| crystal | space group | lab value | functional | computed smallest direct gap including spin–orbit coupling (SOC) [eV] |
|---|---|---|---|---|
| Ba2ThZrS6 | No. 14 | - | r2SCAN+rVV10 | 2.21 |
| Li3TaO4 (lithium orthotantalate) | No. 12 | Li3TaO4 (alloy, Fm-3m): smallest direct gap = 4.95 eV (diffuse reflectance) | r2SCAN | 3.24 |
| C10H10Br4Cl2N2O2U | No. 2 | - | r2SCAN+rVV10 | 2.13 |
| TlRaIO6 | No. 149 | - | r2SCAN | 2.11 |
| C19H12INO | P21 | - | r2SCAN+rVV10 | 2.71 |
| Cs3Tl3PbI8 | R-3m | - | r2SCAN+rVV10 | 2.70 |
| CsAuPSe2S | No. 12 | - | r2SCAN+rVV10 | 1.48 |
| Ba2Ta6O15(TeO3)2 | No. 12 | - | r2SCAN | 3.40 |